The N 1s core level of MgMoN2 in P63/mmc (reference: TiN, in space group 225) was studied in DFT-r2SCAN, where its core-electron binding energy (CEBE) measured from the VB top equals 397.14 eV, its XPS chemical shift equals -0.03 eV, its ΔBE (initial-state contribution) equals -0.43 eV and its screening contribution to the core-level shift equals 0.40 eV.
LaHPo in P-6m2, no. 187 was studied in DFT-HSE06, where its calculated bandgap equals 2.2 eV.
Rb2Ti3O7 in P2_1/m, no. 11 was studied in DFT-r2SCAN, where its distance to the convex hull equals 16 meV per atom, its cohesion energy equals 5.97 eV per atom and its density equals 4.20 g cm⁻³.
Mobile electrons in ordered In0.25Ga1.75O3 in P-1, no. 2 was studied in r2SCAN+SOC, where its maximum S²σ/τ at 300 K equals 2.1 ×10¹⁰ W/(m K² s), its maximum S²σ/τ at 600 K equals 5.8 ×10¹⁰ W/(m K² s) and its maximum S²σ/τ at 900 K equals 10 ×10¹⁰ W/(m K² s).
antiperovskite Mn3AgN in Pm-3m was studied in DFT-HSE06 (remark: not the ground state), where its volume per atom equals 14 Å3/atom. As measured, it has a volume of 12.99 Å³/atom (diffraction).
Rb2U2PuTe6 in C2/m was studied in r2SCAN+rVV10, where its ΔEf equals -1.2 eV per atom.
Within r2SCAN+rVV10, thorium chloride (ThCl4) in I4_1/amd, no. 141 is found to have a ⟨q_Bader⟩(Th) of 2.64 e and a ⟨q_Bader⟩(Cl) of -0.66 e.
KSc3O5 in Pnma, no. 62 was studied in DFT-r2SCAN, where its ΔEf equals -3.5 eV per atom.
RuPb3O6 in Cmc2_1, no. 36 was studied in rVV10, where its lattice constant a equals 9.531 Å, its length of lattice vector b equals 12.56 Å and its unit-cell parameter c equals 6.134 Å.
YCuMgSe3 in P2_1/m, no. 11 was studied in DFT-r2SCAN, where its RMS atomic displacement (Mg, a axis, 298 K) equals 0.107 Å, its root-mean-square displacement of magnesium atoms along b at 298 K equals 0.108 Å, its square root of the c-axis mean-square displacement (MSD) of Mg at 298 K equals 0.113 Å, its RMS atomic displacement (Se, a axis, 298 K) equals 0.095 Å, its root-mean-square displacement of selenium atoms along b at 298 K equals 0.089 Å and its square root of the c-axis mean-square displacement (MSD) of Se at 298 K equals 0.094 Å.
Within DFT-r2SCAN, lutetium orthoarsenate (LuAsO4) in I4_1/amd, no. 141 is found to have a number of electrons in occupied 5d states per Lu atom of 1.1, a barycentre of the filled part of the Lu 5d band referenced to the valence band edge Ev of -2.81 eV, a number of electrons in occupied 4f states per Lu atom of 14, a barycentre of the filled part of the Lu 4f band referenced to the valence band edge Ev of -1.28 eV, a number of electrons in occupied 4s states per As atom of 0.5 and a barycentre of the filled part of the As 4s band referenced to the valence band edge Ev of -8.01 eV.
Within r2SCAN+rVV10, C5H11CuNO7S in P2_1, no. 4 is found to have an elastic stiffness C46 of -2.5 GPa.
Within r2SCAN+rVV10, ordered ZnSnSb0.5As1.5 in C2, no. 5 (600 K) is found to have a frequency ω at which the normalized cumulative κL reaches 50% of 36 cm^-1 and a frequency ω at which the normalized cumulative κL reaches 90% of 91 cm^-1.
C9H5N2NiS2 in C2/c was studied in r2SCAN+rVV10, where its ΔEf equals 0.2 eV per atom.
SbAsTe3 in Pnma, no. 62 was studied in r2SCAN+rVV10, where its electron DOS effective mass equals 0.75 mₑ, its conduction band effective density of states Nc at 300 K equals 1.6e+19 cm^-3, its energy of the next conduction band above the lowest one equals 0.00 eV, its hole mass equals 0.49 mₑ, its DOS effective mass m*_DOS (holes) equals 1.0 mₑ and its effective DOS Nv (T = 300 K) equals 2.6e+19 cm^-3.
Within r2SCAN+rVV10, a self-trapped hole in SiSe2 in I-42d (remark: no self-trapped carrier was found) is found to have an E_trap of 0.00 eV.
Within rVV10, Mn3FePt4 in P4/mmm, no. 123 (in the Mn3FeCo4 lattice) is found to have a D(E) averaged from about 0.2 eV below to about 0.2 eV above EF of 1.392 states/eV per atom, a spin polarization near EF of -38.50 %, a largest atomic spin magnetic moment of 2.907 Bohr magnetons, a magnetocrystalline anisotropy K per atom (K > 0 for an easy axis) of 0.023 meV per atom, a magnetocrystalline anisotropy energy density (positive for an easy axis) of 0.319 MJ/m³ and a μ_orb of the most magnetic element of 0.042 Bohr magnetons.
C15 HfFe2 was studied in DFT-PBEsol, where its ħω_p (majority spin) equals 3.0 eV, its majority-spin density of states at the Fermi level equals 0.40 per eV per atom, its EPC constant λ (majority spin) equals 0.28, its majority-spin transport electron-phonon coupling constant equals 0.29, its minority-spin plasma energy equals 2.8 eV and its minority-spin density of states at the Fermi level equals 0.33 per eV per atom.
Within DFT-r2SCAN, Zr3NiRhIrAl3 in P-6 is found to have an Al quadrupolar coupling magnitude of 3.14 MHz and a highest Al NQR frequency of 0.894 MHz.
Within DFT-r2SCAN, Ag2HgGeO4 in Fmm2, no. 42 is found to have a percent expansion of the a axis for 1% volume expansion of 0.75, an axial strain εb (%) at a volume strain of 1% of 0.21 and a % change in c per 1% change in cell volume of 0.03.
Within r2SCAN+U, EuCoO3 in Pnma is found to have an effective hole mass parallel to a of 2.2 mₑ, a b-axis hole mass mh,b of 3.1 mₑ and an effective mass of holes in the c direction of 7.5 mₑ.
RaFe2AmO5 in P4/nmm, no. 129 was studied in r2SCAN+U shifted to the HSE06 gap, where its calculated onset–gap separation (E_onset − E_gap) equals 0.96 eV, its direct absorption edge (α = 10 μm⁻¹) equals 3.33 eV, its 589 nm absorption coefficient due to k-conserving transitions equals 0.00 per μm and its theoretical maximum power conversion efficiency of a 0.5 μm thick solar cell from direct absorption equals 7.1 %.
Within PET-OMAD-S+D3(BJ) (machine-learned potential), C16H24Cl2N2O4 in P-1 (+1% biaxial strain in the (001) plane) is found to have a volume per atom of 8 Å3/atom. When unstrained C16H24Cl2N2O4 (P-1) is measured, the volume is 8.71 Å³/atom (100 K, diffraction).
CsAgMoBr6 in C2 was studied in r2SCAN+U+rVV10, where its net spin moment equals 0.0 μB per atom.
Within DFT-r2SCAN, RbK3Na2Sb2 in P3m1 is found to have a hole effective mass (harmonic mean over directions) of 0.765 mₑ.
Within DFT-HSE06, the Ge-Ca pair (Ge_Y–Ca_Y) in C-type yttrium sesquioxide is found to have an association energy (isolated defects minus complex) for EF = Ev + Eg/2 of 0.42 eV and an association energy (isolated defects minus complex) for neutral pair from neutral constituents of 4.06 eV.
Within r2SCAN+rVV10, Pm-3m Pd3Sn(110) on R-3m Bi(0001) is found to have a work of separation of 2.04 J/m^2, a shortest interatomic distance across the interface of 2.78 Å and a contact potential difference Φ(Pd3Sn) − Φ(Bi) of 0.195 eV.
Nb2RuAu in P4/mmm was studied in DFT-r2SCAN, where its density of states at the Fermi level equals 0.69 per eV per atom.
Within DFT-r2SCAN, PuTiO5 in C2/m, no. 12 is found to have a net spin moment of 0.0 μB per atom.
Within DFT-PBEsol, the K2NaTiOF5 (100) surface in I4mm, no. 107 (5.9 Å thick film) is found to have a surface ionisation energy of 6.7 eV.
the MoSSe/MoxW1−xSe2 (x = 0.75) vdW heterojunction was studied in HSE06 with r2SCAN's spin-orbit shift, where its calculated Eg(Mo0.75W0.25Se2) equals 1.78 eV and its calculated Eg(MoSSe) equals 1.94 eV.
Within r2SCAN+U ΔSCF, scaled to measurement, tetragonal strontium hafnium oxide in I4/mcm, no. 140 is found to have an estimated position of the lowest-energy 4f–5d absorption of trivalent cerium of 3.86 eV.